First-principles data

amorphous Al68P14Si11B7 oxide by r2SCAN+rVV10 (remark: a learned potential made the glass) => vibrational entropy at 300 K 1.64 k_B per atom, zero-point energy 98.8 meV/atom
double perovskite TaScBa2O6 by PET-OMAD-S (machine-learned potential) => lowest optical phonon at the zone centre (negative if imaginary) 94.93 cm⁻¹, mean linear thermal expansion coefficient at 300 K 8.072 10⁻⁶/K, mean Grüneisen parameter at 300 K 1.496, heat capacity at constant pressure at 300 K 208.9 J/(mol K), entropy at 298.15 K 243.4 J/(mol K)
Zr3Rh2PdAl3 (space group P-62m) by DFT-r2SCAN => energy above hull 0.0 meV/atom, cohesive energy 5.65 eV/atom, states at Fermi level 0.45 per eV per atom, unenhanced Sommerfeld coefficient 9.63 mJ/(mol K²), density 7.11 g/cm³
NiPo2 (space group P-3m1, no. 164) by r2SCAN+rVV10 => energy above hull 0.0 meV/atom, cohesive energy 3.36 eV/atom, states at Fermi level 0.56 per eV per atom, unenhanced Sommerfeld coefficient 3.99 mJ/(mol K²), density 10.45 g/cm³, formation energy with spin-orbit coupling -0.048 eV/atom
Ag2MnSiSe4 (space group Pmn21) by r2SCAN+rVV10 => vibrational entropy (50 K) 65.6 J/(mol K), vibrational entropy (100 K) 140.0 J/(mol K), vibrational entropy (200 K) 248.8 J/(mol K), vibrational entropy (298 K) 320.8 J/(mol K), vibrational entropy (600 K) 455.2 J/(mol K), vibrational entropy (1000 K) 556.0 J/(mol K)
Ga5IrCa (space group P4/mmm, no. 123) by DFT-r2SCAN => energy above hull 60 meV/atom, cohesive energy 3.81 eV/atom, states at Fermi level 0.28 per eV per atom, unenhanced Sommerfeld coefficient 4.69 mJ/(mol K²), density 7.55 g/cm³, formation energy with spin-orbit coupling -0.459 eV/atom
MoO2Te (space group P-1, no. 2) by r2SCAN+U => isochoric heat capacity (50 K) 20.0 J/(mol K), isochoric heat capacity (100 K) 41.2 J/(mol K), isochoric heat capacity (200 K) 70.4 J/(mol K), isochoric heat capacity (298 K) 83.6 J/(mol K), isochoric heat capacity (600 K) 95.2 J/(mol K), isochoric heat capacity (1000 K) 98.0 J/(mol K)
CrNi12Ge3 (space group P4/mmm) by DFT-r2SCAN => energy above hull 14 meV/atom, cohesive energy 4.60 eV/atom, states at Fermi level 0.59 per eV per atom, unenhanced Sommerfeld coefficient 22.4 mJ/(mol K²), density 9.20 g/cm³
Pd8Sb2P (space group C2/m, no. 12) by DFT-r2SCAN => energy above hull 36 meV/atom, cohesive energy 4.19 eV/atom, states at Fermi level 0.38 per eV per atom, unenhanced Sommerfeld coefficient 9.9 mJ/(mol K²), density 10.55 g/cm³, formation energy with spin-orbit coupling -0.428 eV/atom
amorphous tantalum scandium oxide (Sc/(Ta+Sc) = 0.12) by r2SCAN+rVV10 (remark: a learned potential made the glass) => vibrational entropy at 300 K 2.42 k_B per atom, zero-point energy 71.8 meV/atom
PdRh2ScB (space group P4/mmm, no. 123) by DFT-r2SCAN => energy above hull 7 meV/atom, cohesive energy 5.82 eV/atom, states at Fermi level 0.04 per eV per atom, unenhanced Sommerfeld coefficient 0.45 mJ/(mol K²), density 8.76 g/cm³
Ag2Pt3Ni (space group P-3m1, no. 164) by DFT-r2SCAN => energy above hull 15 meV/atom, cohesive energy 4.66 eV/atom, states at Fermi level 0.56 per eV per atom, unenhanced Sommerfeld coefficient 7.98 mJ/(mol K²), density 15.65 g/cm³, formation energy with spin-orbit coupling -0.069 eV/atom
HgCu2O4 (space group I4_1/a, no. 88) by DFT-r2SCAN => volume at 300 K 11.22 Å³/atom, density at 300 K 8.28 g/cm³, static bulk modulus 137 GPa, bulk modulus at 0 K 133 GPa, bulk modulus at 300 K 129 GPa, heat capacity at constant pressure at 300 K 137.2 J/(mol K)
PtRh3 (space group Pm-3m, no. 221) by DFT-r2SCAN => energy above hull 3 meV/atom, cohesive energy 5.52 eV/atom, states at Fermi level 1.47 per eV per atom, unenhanced Sommerfeld coefficient 13.88 mJ/(mol K²), density 14.83 g/cm³, formation energy with spin-orbit coupling -0.026 eV/atom
Rh6NiFe3 (space group P2_1/m, no. 11) by DFT-r2SCAN => energy above hull 69 meV/atom, cohesive energy 5.21 eV/atom, states at Fermi level 0.80 per eV per atom, unenhanced Sommerfeld coefficient 18.9 mJ/(mol K²), density 10.63 g/cm³
zinc-blende GaN (space group F-43m, no. 216) by DFT-r2SCAN => volume at 300 K 11.47 Å³/atom, density at 300 K 6.06 g/cm³, static bulk modulus 197 GPa, bulk modulus at 0 K 192 GPa, bulk modulus at 300 K 191 GPa, heat capacity at constant pressure at 300 K 35.2 J/(mol K) [observed: density 6.095 g/cm³ (zincblende); GaN (P63mc): volume 11.52 Å³/atom (diffraction), bulk modulus 200 GPa (recommended rounded value), heat capacity 36 J/(mol K)]
Au3Cu2Pd4 (space group C2/m, no. 12) by DFT-r2SCAN => energy above hull 35 meV/atom, cohesive energy 3.92 eV/atom, states at Fermi level 0.40 per eV per atom, unenhanced Sommerfeld coefficient 8.46 mJ/(mol K²), density 14 g/cm³, formation energy with spin-orbit coupling -0.098 eV/atom
Zn2Ni15Y2 (space group R-3m, no. 166) by DFT-r2SCAN => energy above hull 26 meV/atom, cohesive energy 4.47 eV/atom, states at Fermi level 0.83 per eV per atom, unenhanced Sommerfeld coefficient 37.2 mJ/(mol K²), density 8.33 g/cm³
amorphous Zr–Cu (54 at.% Zr and 46 at.% Cu) by DFT-r2SCAN (remark: a learned potential made the glass) => states at Fermi level 0.83 per eV per atom, bare Sommerfeld coefficient 2.4 ×10⁻⁴ k_B/K per atom
Ta2FeB2 (space group P4/mbm) by DFT-r2SCAN => energy above hull 0.0 meV/atom, cohesive energy 7.31 eV/atom, states at Fermi level 0.33 per eV per atom, unenhanced Sommerfeld coefficient 3.85 mJ/(mol K²), density 12.96 g/cm³, formation energy with spin-orbit coupling -0.718 eV/atom
TaCo2Se3 (space group P2_1/m, no. 11) by r2SCAN+rVV10 => energy above hull 75 meV/atom, cohesive energy 4.91 eV/atom, states at Fermi level 0.04 per eV per atom, unenhanced Sommerfeld coefficient 0.60 mJ/(mol K²), density 7.54 g/cm³, formation energy with spin-orbit coupling -0.501 eV/atom
Ca3Si5 (space group Fdd2, no. 43) by DFT-r2SCAN => energy above hull 58 meV/atom, cohesive energy 4.12 eV/atom, states at Fermi level 0.18 per eV per atom, unenhanced Sommerfeld coefficient 3.44 mJ/(mol K²), density 2.41 g/cm³
amorphous Fe–Ni–B (77 at.% Fe, 9 at.% Ni and 14 at.% B) by DFT-r2SCAN (remark: a learned potential made the glass; some cells are partly ordered) => vibrational entropy at 300 K 3.15 k_B per atom, zero-point energy 45.3 meV/atom
TlTb2 (space group Pmmn, no. 59) by DFT-r2SCAN => states at Fermi level 0.45 per eV per atom, unenhanced Sommerfeld coefficient 3.21 mJ/(mol K²), density 10.25 g/cm³, net moment without 4f moments 0.90 μB per formula unit, formation energy with spin-orbit coupling -0.430 eV/atom
AmCuS2 (space group P2_1/c, no. 14) by DFT-r2SCAN => energy above hull 0.0 meV/atom, cohesive energy 4.40 eV/atom, states at Fermi level 0.60 per eV per atom, unenhanced Sommerfeld coefficient 5.68 mJ/(mol K²), density 7.92 g/cm³, formation energy with spin-orbit coupling -1.400 eV/atom
ZnTeO4 (space group P2/c, no. 13) by r2SCAN+rVV10, harmonic => top of the phonon spectrum by r2SCAN 824 cm⁻¹, vibrational entropy at 298 K by r2SCAN 108.6 J/(mol K), most imaginary phonon (negative, or 0 if there is none) by r2SCAN 0 cm⁻¹, root-mean-square displacement of Te along one axis at 0 K by r2SCAN 0.0282 Å, mean frequency of Te's vibrations by r2SCAN 252 cm⁻¹, mean force constant of Te by r2SCAN 711 N/m
Co9Se8 (space group Fm-3m, no. 225) by PBEsol+DMFT => electronic heat capacity coefficient γ 28.14 mJ/(mol K²)
SrFeIrO5 (space group P-1) by r2SCAN+U => isochoric heat capacity (50 K) 26.4 J/(mol K), isochoric heat capacity (100 K) 67.2 J/(mol K), isochoric heat capacity (200 K) 124.0 J/(mol K), isochoric heat capacity (298 K) 154.4 J/(mol K), isochoric heat capacity (600 K) 185.6 J/(mol K), isochoric heat capacity (1000 K) 194.4 J/(mol K)
Tl3PO4 (space group P6_3, no. 173) by DFT-r2SCAN => vibrational entropy (50 K) 65.6 J/(mol K), vibrational entropy (100 K) 128.8 J/(mol K), vibrational entropy (200 K) 212.8 J/(mol K), vibrational entropy (298 K) 271.2 J/(mol K), vibrational entropy (600 K) 390.4 J/(mol K), vibrational entropy (1000 K) 486.4 J/(mol K) [observed: standard entropy 270.5 J/(mol K) (298 K)]
CdMgLaGe2 (space group I-4m2, no. 119) by DFT-r2SCAN => energy above hull 28 meV/atom, cohesive energy 3.44 eV/atom, states at Fermi level 0.43 per eV per atom, unenhanced Sommerfeld coefficient 5.00 mJ/(mol K²), density 6.17 g/cm³
amorphous Sb–P–Se (40 at.% Sb, 9 at.% P and 51 at.% Se) by r2SCAN+rVV10 (remark: a learned potential made the glass) => vibrational entropy at 300 K 5.26 k_B per atom, zero-point energy 24.0 meV/atom
VCo (space group Pm-3m), +3% uniaxial strain along [111], other dimensions held by PBEsol+DMFT => electronic heat capacity coefficient γ 27.70 mJ/(mol K²)